First-principles data

Crystal & Symmetry & System & Theory & Remark & Result & expt. \\
\hline
ε-TiH$_2$ & - & under 12 GPa & PET-OMAD-S (machine-learned potential) & - & modulus of rigidity (Hill average) 33.98 GPa; E$_{VRH}$ 95.93 GPa; stiffness matrix element C11 288.2 GPa; stiffness matrix element C12 127.9 GPa; stiffness matrix element C13 157.2 GPa; stiffness matrix element C33 191.9 GPa & - \\
HfCuAl & Cmcm, No. 63 & - & r²SCAN & - & net magnetic moment μ 0.00 Bohr magnetons per atom & - \\
Ti$_3$AlC & Pm$\bar{3}$m, No. 221 & - & SevenNet-l3i5 (machine-learned potential) & - & formation energy -0.67 eV/atom & - \\
LiGaSi & F$\bar{4}$3m, No. 216 & - & MS2 & - & atomic volume 17.0 Å³/atom & volume = 18.83 Å³/atom (diffraction) \\
AlWC$_2$ & P$\bar{6}$m2, No. 187 & - & PBEsol & - & frequency of the lowest Γ-point optical mode (negative values denote imaginary frequencies) 223.5 cm⁻¹; basal-plane resistivity due to electron-phonon scattering at room temperature 8.581 μΩ cm; c-axis electron-phonon resistivity at room temperature 8.004 μΩ cm; conduction-electron mean free path at room temperature 16.53 nm & - \\
BaB$_2$S$_4$ & I422, No. 97 & temperature: 300 & r2SCAN+rVV10 & - & lattice thermal conductivity along the most conductive direction at room temperature (BTE, r2SCAN) 20.59 W m⁻¹ K⁻¹; vdW-corrected r2SCAN phonon thermal conductivity κ$_{ph}$ in the direction of poorest heat conduction at room temperature 3.19 W m⁻¹ K⁻¹; κ$_L$,max/κ$_L$,min (r2SCAN+vdW, 300 K) 6.5; isotopically pure average lattice thermal conductivity at room temperature (r2SCAN, BTE) 9.27 W m⁻¹ K⁻¹; mean relative phonon linewidth at room temperature (dispersion-corrected r2SCAN) 1.5 %; proportion of κ$_L$ due to wave-like phonon tunnelling at room temperature (Boltzmann equation, r2SCAN) 2 % & - \\
Sr2CN2Cl2 & C2/m & (100) surface, 9.5 Å film & HSE06@PBE & - & CBM depth below vacuum 1.01 eV & - \\
zircon-type LuPO4 & I41/amd & - & PBEsol & - & theoretical minimum direct energy gap 5.931 eV & optical gap = 8.6 eV (host exciton creation energy) \\
TiSn$_2$Se$_6$ & C2/m, No. 12 & two-dimensional structure, 2 ML & PBE+D3(BJ) & - & energy of cleavage 0.43 J/m2 & - \\
OsP4 & C2221 & - & r²SCAN & - & formation energy -0.43 eV/atom & - \\
defect chalcopyrite CdAl$_2$S$_4$ & - & - & r²SCAN & - & formation energy -1.16 eV/atom & - \\
BaAl$_2$ & Fd$\bar{3}$m, No. 227 & - & r2SCAN+rVV10 & - & ρ 4.18 g/cc; energy above the convex hull of competing phases 48 meV/atom; cohesive energy 3.50 eV/atom; total density of states (TDOS) at E$_F$ 0.52 per eV per atom & - \\
Mg$_2$Rh$_2$Ge & P4/mbm, No. 127 & - & a learned potential, which relaxed it where DFT didn't & - & MLIP equilibrium volume V$_0$ 16.24 Å³/atom; formation energy of the structure optimised solely with a machine-learnt potential -0.549 eV/atom; energy above hull (E$_{hull}$) from relaxation with only a machine learning interatomic potential 50 meV/atom & - \\
Te$_3$Cl$_2$ & P2$_1$/c, No. 14 & - & HSE06 & - & theoretical smallest direct gap 1.98 eV & optical gap = 1.3 eV (powder, diffuse reflectance) \\
YHCl & R-3m & - & r2SCAN+rVV10 & - & exfoliation energy per unit area 13.7 meV Å⁻² & - \\
LiLuMgAg & F$\bar{4}$3m, No. 216 & - & r²SCAN & - & formation energy -0.14 eV/atom & - \\
Na$_2$SrCuF$_7$ & Cmmm, No. 65 & - & r²SCAN & - & atomic volume 13.5 Å³/atom & - \\
BaCaMgAs$_2$ & Cmc2$_1$, No. 36 & - & G0W0 with spin-orbit coupling & - & theoretical energy band gap 1.62 eV & - \\
Fe$_2$SSe & P4mm, No. 99 & two-dimensional structure, 3 ML & rev-vdW-DF2 & doubtful & energy of cleavage 0.41 J/m2 & - \\
NiBrI & R3m, No. 160 & - & PBE & - & orientationally averaged effective hole mass (harmonic average) 0.692 mₑ; largest local spin magnetic moment μ$_{spin}$ 1.252 Bohr magnetons & - \\
Mo$_2$NbCN$_2$ & P3m1, No. 156 & - & PET-OMAD-S (machine-learned potential) & - & stiffness matrix element C44 159.1 GPa; VRH Poisson's ratio 0.274; polycrystalline P-wave velocity 7.858 km/s; shear sound speed (polycrystalline) 4.382 km/s; θ$_D$^el 668.4 K & - \\
Cs$_4$CdP$_2$ & C2/m, No. 12 & - & r2SCAN+rVV10 & - & ρ 3.84 g/cc; energy above the convex hull of competing phases 60 meV/atom; cohesive energy 2.06 eV/atom & - \\
NaTlSe2 & R-3m & - & r2SCAN0 & - & theoretical energy band gap 1.61 eV & - \\
NiCoO$_3$ & R$\bar{3}$m, No. 166 & double counting: following, kelvin: 600 & PBEsol+DMFT at 600 K, paramagnetic & - & paramagnetic DMFT band gap 0.3 eV; largest long-lived local moment along one axis in paramagnetic DMFT 1.9 Bohr magnetons; max. local √⟨m_z²⟩ (DMFT) 1.90 Bohr magnetons & - \\